First-principles data

Formula	Space group	System	Functional	Remark	Result	experimental value
monoclinic Ba3Rh2Zn4 intermetallic	#12	-	DFT-r2SCAN	-	ratio of absorption cross-section to particle volume for a small sphere suspended in water at wavelengths of 400 to 700 nm 20 μm²/μm³; ratio of absorption cross-section to particle volume for a small sphere suspended in water at wavelengths of 700 to 1350 nm 6.8 μm²/μm³	-
BAs(111)B covered by Ti3Al(0001), fit 2	-	-	r2SCAN+rVV10 with HSE06 band edges	this method failed a lab check: a barrier's change between two metals on one substrate	ΦBn 1.15 eV; ΦBp 0.609 eV	-
monoclinic B1 Cr2 O5	#15	-	r2SCAN+U	the magnetic order is undecided	net spin moment 0.62 μB/atom	-
α-chromium sesquioxide	-	600 K	r2SCAN+U	-	upper cut-off frequency enclosing 50% of the integrated spectral thermal conductivity κ(ω) for 100 nm grains 166 cm^-1; upper cut-off frequency enclosing 90% of the integrated spectral thermal conductivity κ(ω) for 100 nm grains 325 cm^-1	-
K2AgSb	Cmcm	-2.25% uniaxial strain along [100]	DFT-PBEsol	-	lowest q = 0 optical phonon frequency ν_opt (minus sign if imaginary) 58.60 cm^-1	-
tetragonal Ge1 Hg1 Sb2	#122	-	DFT-HSE06	-	bandgap calculated with spin–orbit coupling (SOC) 0.00 eV	-
AgAu7Ga3	C2/m	-	DFT-r2SCAN	-	plasma frequency ωp 5.69 eV; root-mean-square Fermi velocity 8.80 ×10⁵ m/s; product of resistivity and mean free path 14.3 ×10⁻¹⁶ Ω m²; smallest intraband plasma frequency 5.35 eV; maximum plasma energy ħω_p 6.00 eV; resistivity–mean free path product along the best axis 13.2 ×10⁻¹⁶ Ω m²	-
trigonal hafnium platinum oxide (HfPt2O6)	#162	-	DFT-r2SCAN	-	a-axis lattice constant 5.187 Å; c-axis lattice parameter 4.394 Å; crystal density 10.78 g cm⁻³; ⟨dNN⟩ 2.019 Å	-
tetragonal Hf2Ir intermetallic	#140	-	rev-vdW-DF2	-	D(E) averaged from about 0.2 eV below to about 0.2 eV above EF 0.890 states/eV per atom	-
rhombohedral Y3Rh8In intermetallic	#160	-	DFT-r2SCAN	-	N_4d(EF) of Y in states/(eV·Y atom) 0.57; N_4d(EF) of Rh in states/(eV·Rh atom) 0.92; N_5s(EF) of In in states/(eV·In atom) 0.40; N_5p(EF) of In in states/(eV·In atom) 0.25	-
rhombohedral carbon dioxide	#167	pressure: 3 GPa	HSE06+D3	without LO-TO splitting	maximum zone-center phonon frequency (no LO-TO splitting) 2488 cm^-1	CO2 (alpha-CO2 (cubic), Pa-3): highest zone-centre phonon 2344 cm⁻¹ (film, 65 K, infrared transmission spectroscopy)
orthorhombic Ca3Al2Sn3 intermetallic	#62	-	DFT-r2SCAN	-	ρλ along the worst axis 463 ×10⁻¹⁶ Ω m²	-